tetragonal NaAlTe2 [I-42d, tetragonal] / HSEsol / calculated least direct gap 3.11 eV / density 3.84 g/cm³ / energy above competing phases 10 meV/atom
BaLa2Te4 [I-42d], no spin / r²SCAN+rVV10 / calculated least direct gap 1.61 eV
rhombohedral CaAcN2H [R3m, rhombohedral] / r²SCAN+rVV10 / calculated least direct gap 1.88 eV
brannerite-type magnesium metavanadate / HSE06 / calculated least direct gap 4.17 eV
hexagonal lutetium oxysulfide [P6_3/mmc, hexagonal] / HSE06 / calculated least direct gap 4.04 eV [experiment: Lu2O2S (P-3m1): band gap = 4.48 eV (powder, diffuse reflectance)]
tetragonal ZnMnO2 [P4_12_12, tetragonal] / r²SCAN+U / calculated least direct gap 1.17 eV
monoclinic CsNa2LuF6 [P2_1, monoclinic] / r²SCAN / calculated least direct gap 6.15 eV
rhombohedral Cs2Na2BaSb2 [R-3m, rhombohedral] / HSE06 / calculated least direct gap 1.53 eV
hexagonal LuAP [P6_3/mmc, hexagonal] / HSE06 / calculated least direct gap 5.39 eV / density 7.30 g/cm³ [experiment: LuAlO3 (perovskite, Pnma): density = 8.3 g/cm³ (single crystal, Ce-activated)]
orthorhombic iron(II) fluoride [Imma, orthorhombic] / r²SCAN+U / calculated least direct gap 2.61 eV
cubic La6MgZr6F44 [F-43m, cubic] / PBE0 / calculated least direct gap 9.29 eV / density 3.29 g/cm³ / energy above competing phases 45 meV/atom
KNbNiAs2 [I-4m2] / HSE06 / calculated least direct gap 0.72 eV
monoclinic Rb4O(CN2) [C2/m, monoclinic] / HSE06 / calculated least direct gap 3.24 eV
rhombohedral LiSbS2 [R-3m, rhombohedral] / PBE / calculated least direct gap 1.02 eV
monoclinic BiCdO2Cl [P2_1/m, monoclinic] / HSE06+D3 / calculated least direct gap 4.31 eV / calculated band gap with spin-orbit coupling 4.09 eV / density 7.09 g/cm³ / energy above competing phases -17 meV/atom
tetragonal Ba2TiSnO6 [P4mm, tetragonal] / HSE06 / calculated least direct gap 4.68 eV